Computed values

When SrCaAg6 [Pmm2] is calculated with r2SCAN, the bulk modulus B0 is 40 GPa.
When Cs2TlCl5 [Pnma] is calculated with r2SCAN+rVV10, the centre of gravity of the occupied Cl 3p states with respect to the top of the valence band is -0.93 eV.
When ML PbI2 in contact with Pt (100) is calculated with r2SCAN+rVV10 (remark: the sheet didn't stay whole), the rigid work of separation is 1.65 J/m^2, the interfacial spacing is 2.36 Å, the contact work function is 5.80 eV and the sheet-induced vacuum level shift is -0.768 eV.
When Cu3TaSe2S2 [Cmm2] is calculated with r2SCAN, the mean Cu on-site force constant is 75 N/m, the mean Ta on-site force constant is 408 N/m, the mean Se on-site force constant is 149 N/m and the mean S on-site force constant is 165 N/m.
When MnTi2O5 [Cc] is calculated with r2SCAN+U, the net spin moment is 0.00 μB/atom.
When Ca3OTe2 [P-3m1] is calculated with MVS, the hole effective mass (harmonic mean over directions) is 0.402 m_e.
When BaFBr [Pnma] is calculated with DD-r2SCANH, the calculated energy gap is 7.97 eV. In experiments on BaFBr (P4/nmm), the band gap is 8.3 eV (excitation spectrum threshold).
When CsMg2Cd2As3 [Pmmm] is calculated with HSE06, the calculated energy gap is 1.33 eV.
We ran r2SCAN on KCeON [R3m] and found that its N quadrupolar coupling constant CQ (absolute value) is 0.773 MHz and its highest nuclear quadrupole resonance frequency of nitrogen is 0.580 MHz.
When Zr4InPN2 [P-6m2] is calculated with r2SCAN, the wavelength of the reflectance dip is 460 nm and the minimum reflectance of the dip is 51 %.
When CoSb2O6 [P-31m] is calculated with r2SCAN+U, the electron occupation of the 2p subshell per oxygen atom is 5.1 and the centre of gravity of the occupied O 2p states with respect to the top of the valence band is -2.80 eV.
When CaLu2O4 [Pnma] is calculated with r2SCAN, the cell volume per atom is 13.1 A^3/atom. Measurements on it find a volume of 13.29 Å³/atom (diffraction).
When KZnUTe3 [P21/m] is calculated with r2SCAN+rVV10, the uranium site moment is 2.75 Bohr magnetons.
When trigonal GeO2 (10-11)/M-LiTa3O8 (110) is calculated with r2SCAN+rVV10, the work of separation is 0.900 J/m^2, the shortest nearest-neighbour distance across the interface is 1.75 Å and the interface dipole Δ is -1.01 eV.
We ran r2SCAN on Ti6Ir7Al16 [Fm-3m] and found that its electron occupation of the 3d subshell per titanium atom is 2.9, its band center ε_3d − EF of occupied Ti states is -1.19 eV, its electron occupation of the 5d subshell per iridium atom is 8.2, its band center ε_5d − EF of occupied Ir states is -3.33 eV, its electron occupation of the 3p subshell per aluminum atom is 2.2 and its band center ε_3p − EF of occupied Al states is -3.82 eV.
We ran r2SCAN+rVV10 on amorphous Sb15Se51S34 and found that its gravimetric density is 3.965 g/cm3 and its mean bond distance is 2.394 Å.
When BaSr2NiSi2O8 [P-3m1] is calculated with HSE06 (remark: without LO-TO splitting), the maximum zone-center phonon frequency (no LO-TO splitting) is 1024 cm⁻¹.
When F on S's site in Bi2Se2S [R3m] is calculated with DD-RSH-CAM, the (0/+) defect level above the top of the valence band is 1.03 eV and the (0/+) defect level below the bottom of the conduction band is 0.00 eV.
When the (010) surface of Hf2WTiO8 [Immm] (10.0 Å film) is calculated with HSE06, the electron work function is 5.13 eV.
When CdZnTe2 [P-4m2] (uniaxially strained by +2% along [110]) is calculated with HSE06, the cell volume per atom is 32.2 A^3/atom.
We ran r2SCAN on a largely disordered Tl3Nb/a-HfO2 gate stack, with 2 O/nm² at the interface (remark: a learned potential made the glass) and found that its Φm,vac (separated metal slab) is 4.227 eV and its unrelaxed work of adhesion is 1.629 J/m^2.
When 119Sn Mössbauer spectroscopy of RbSnGeCl5 [C2/c] is calculated with r2SCAN+rVV10, the Sn isomer shift δ (vs. CaSnO3 or SnO2) is 4.29 mm/s, the Sn quadrupole splitting is -0.75 mm/s, the zz component of the Sn electric-field-gradient tensor in its principal axis system is 8.78 ×10²¹ V/m² and the ηQ(Sn) is 0.44.
We ran r2SCAN+D3(BJ) on SiSSe [Pmm2] and found that its formation energy is -0.59 eV per atom.
We ran r2SCAN + SOC on conduction-band electrons in CdInSbSe [R3m] (remark: The undoped crystal's own electrons and holes change the coefficient by 10 μV/K or more up to 10¹⁸ per cm³ at 300 K, up to 10¹⁹ at 600 K and up to 10¹⁹ at 900 K, and the second set's often at heavier doping and lower temperature too. Those values hang on the gap, and on giving electrons and holes the same relaxation time. r2SCAN usually makes a gap too narrow. HSE06 gives these bands a gap of 0.18 eV) and found that its maximum power factor per unit relaxation time (PF/τ) at 300 K is 0.80 ×10¹⁰ W/(m K² s), its maximum power factor per unit relaxation time (PF/τ) at 600 K is 2.8 ×10¹⁰ W/(m K² s) and its maximum power factor per unit relaxation time (PF/τ) at 900 K is 5.6 ×10¹⁰ W/(m K² s).
When Y2PtGe2 [P4/mbm] is calculated with r2SCAN, the mean atoms-in-molecules (AIM) basin volume for Y is 15.8 Å^3, the mean atoms-in-molecules (AIM) basin volume for Pt is 27.2 Å^3 and the mean atoms-in-molecules (AIM) basin volume for Ge is 21.0 Å^3.
When Zn5Ga7 [C2/m] is calculated with r2SCAN, the electron occupation of the 3d subshell per zinc atom is 10, the band center ε_3d − EF of occupied Zn states is -7.86 eV, the electron occupation of the 4s subshell per gallium atom is 1.3, the band center ε_4s − EF of occupied Ga states is -5.84 eV, the electron occupation of the 4p subshell per gallium atom is 2.4 and the band center ε_4p − EF of occupied Ga states is -4.43 eV.
We ran r2SCAN+U+rVV10 on MnInBr3 [Pnma] and found that its bulk modulus B0 is 22 GPa.
We ran r2SCAN on Na3LiTeO5 [P-1] and found that its net spin moment is 0.00 μB/atom.
When body-centered tetragonal In (101)/cubic Ti2C (110) is calculated with r2SCAN+rVV10, the work of separation is 3.38 J/m^2, the shortest nearest-neighbour distance across the interface is 2.91 Å and the interfacial contact potential is 0.419 eV.
We ran PBEsol on SrCuNiP2 [F222] (chemically ordered, I-4m2) and found that its cell volume per atom is 15.4 A^3/atom.
We ran r2SCAN on ZnAlB [P-3m1] and found that its real part of the dielectric constant at a wavelength of 633 nm is -23 and its imaginary part of the dielectric constant at a wavelength of 633 nm is 25.
When Y2Cu2SnSi [P-6m2] is calculated with r2SCAN, the spectral reflectance R(λ) at 450 nm is 31 %, the spectral reflectance R(λ) at 550 nm is 46 %, the spectral reflectance R(λ) at 633 nm is 59 % and the spectral reflectance R(λ) at 650 nm is 62 %.